Computed values

[r²SCAN+rVV10] ZrCuSiAs [P4/nmm]: modulus of elasticity in shear = 85 GPa, modulus of elasticity = 212 GPa
[DFT (r2SCAN)] U3Si2C2 [I4/mmm]: net magnetic moment μ = 0.2 Bohr magnetons per atom
[r²SCAN+rVV10] Ag1 Cs2 I3 [No. 62]: electron effective mass m_n* (density of states) = 0.37 m₀, conduction band effective density of states N_c at 300 K = 5.7e+18 cm^-3, energy difference between the first and second conduction bands = 0.36 eV, hole effective mass m_p* = 2.8 m₀, m*_DOS,h = 2.4 m₀, VB effective density of states at 300 K = 9e+19 cm^-3
[DFT (r2SCAN)] Ge1 In1 Y2 [No. 11]: worst-axis resistivity scaling figure of merit ρ_0 × λ = 53.5 ×10⁻¹⁶ Ω m²
[AM05] B6 Ca1 [No. 221]: bulk modulus B = 153 GPa [expt.: bulk modulus = 170 GPa (powder, synchrotron XRD in a diamond anvil cell at room temperature)]
[DFT (r2SCAN)] 2H-Ag (0001), Ag termination above Ag: Ag surface-atom displacement along the outward normal, referenced to the slab center = -0.03 angstrom
[DFT (r2SCAN)] Ru3 W1 [No. 194]: mean onsite force constant of the tungsten atoms = 168 N/m, mean onsite force constant of the ruthenium atoms = 218 N/m
[DFT (r2SCAN)] Au1 Cu1 Ga1 Ti1 [No. 216]: ε_1 at 633 nm = 0.85, ε_2 at 633 nm = 16